Laboratory data

Researchers measured Na3P (P63/mmc, Z = 2, 165 K, diffraction) and found that its cell volume is 186.6 Å³.
When YCuAs2 (P4/nmm, 8 atoms per cell, 293 K, diffraction) is measured, the cell volume is 149.4 Å³.
Researchers measured H5C3N2 (P21/c, Z = 4, 163 K, diffraction) and found that its cell volume is 331 Å³.
Researchers measured C14H16NiO2P2Se4 (P-1, 39 atoms per cell, 125 K, diffraction) and found that its cell volume is 480.3 Å³.
Researchers measured Th3Bi4 (D7_3 (Th3P4 type), I-43d, Z = 4) and found that its cell volume is 874.3 Å³.
Researchers measured Ho2Pd2Pb (P4/mbm, 10 atoms per cell, diffraction) and found that its cell volume is 217.6 Å³.
When EuMnAsF (P4/nmm, Z = 2, 293 K, diffraction) is measured, the cell volume is 154.4 Å³.
Researchers measured BeH2 (Ibam, 36 atoms per cell, diffraction) and found that its cell volume is 291.2 Å³.
When Pd15P2 (rhombohedral, R-3, hexagonal axes, Z = 3, X-ray diffraction) is measured, the cell volume is 747.4 Å³.
Researchers measured CaMn2Bi2 (hexagonal Ce2SO2-type, P-3m1, 5 atoms per cell, single crystal, x-ray diffraction) and found that its cell volume is 142.1 Å³.
When BMo2 (I4/mcm, Z = 4, diffraction) is measured, the cell volume is 145.8 Å³.
When V2WO6 (P42/mnm, 18 atoms per cell, diffraction) is measured, the cell volume is 189.8 Å³.
When Pt (face-centered cubic, Fm-3m, 4 atoms per cell) is measured, the cell volume is 60.38 Å³.
When GdInCu2 (Fm-3m, Z = 4, diffraction) is measured, the cell volume is 293.2 Å³.
When Rb3TlF6 (I4/mmm, Z = 2, diffraction) is measured, the cell volume is 402.1 Å³.
When V (bcc, Im-3m, 2 atoms per cell) is measured, the cell volume is 27.68 Å³.